formula  symmetry  case  method  bulk modulus K [GPa]  experiment
Sr3MgO4  Pm-3m  -  SevenNet-l3i5+D3(BJ) (machine-learned potential)  94  -
ScGaN2  P3m1, trigonal  ε_biax = +1% in the (0001) plane  PBEsol  149  -
CdI2-type hafnium disulfide  -  -  rev-vdW-DF2  39  bulk modulus = 31.9 GPa
LaPO  P21/m  -  r2SCAN  77  -
NaLiS  F-43m, cubic  -  PBEsol  35  -
NaAlSi  P4/nmm, tetragonal  -  r2SCAN  44  -
Pt3B  Imma  -  r2SCAN  194  -
MoMnOsGa  I-4m2  -  r2SCAN  214  -
zinc oxide (ZnO)  -  ε_biax = +2.4% in the (0001) plane  PBEsol  131  ZnO (wurtzite (B4), P63mc): bulk modulus = 136 GPa (powder, 300 K, high-pressure XRD)
MgCdTe2  R3m  -  PBEsol  39  -
Li3Au  Fm-3m, cubic  -  PET-OMAD-S (machine-learned potential)  37  -
I-copper tungsten sulfide  I-42m, tetragonal  -  r2SCAN  44  -
DyRuB4  Cmmm, orthorhombic  -  PBE  227  -
half-Heusler LuPtSb  F-43m, cubic  -  PET-OMAD-S (machine-learned potential)  102  -
Al5InP3As3  Pm, monoclinic  -  PET-OMAD-S (machine-learned potential)  72  -
D03 YMg3  Fm-3m, cubic  -  r2SCAN  43  -
LaPd4Sb12  Im-3  -  r2SCAN  77  -
HfTa3C4  Pm-3m  -  PET-OMAD-S (machine-learned potential)  290  -
TaHfC2  P-3m1, trigonal  -  PET-OMAD-S (machine-learned potential)  253  -
Mg3ZnO4  Pm-3m, cubic  ε_biax = -3% in the (001) plane  PBEsol  190  -
molybdenum (Mo)  -  under 5 GPa pressure  PBE  282  Mo (Im-3m) at ambient pressure: bulk modulus = 262 GPa
SrAg5  P6/mmm, hexagonal  -  PBEsol  77  -
RhOF  Pmn21, orthorhombic  -  r2SCAN  158  -
Cs3LiF4  Pm-3m  -  PBEsol  28  -
lithium indium diselenide (LiInSe2)  R-3m, rhombohedral  -  PBEsol  45  -
TiV4Al2C3  R-3m, rhombohedral  -  r2SCAN  193  -
Ti3Pt  Pm-3n, cubic  -  PBEsol  173  -
CuAu-ordered GaAlN2  -  ε_biax = +0.8% in the (001) plane  PBEsol  189  -
Al2PAs  I-42d, tetragonal  -  PBEsol  79  -
AlBN2  P-4m2, tetragonal  ε_biax = +1% in the (110) plane  PBEsol  256  -
Ta6SnSb  Pm-3, cubic  -  PBEsol  199  -
InAlPSb  P3m1, trigonal  -  PBEsol  59  -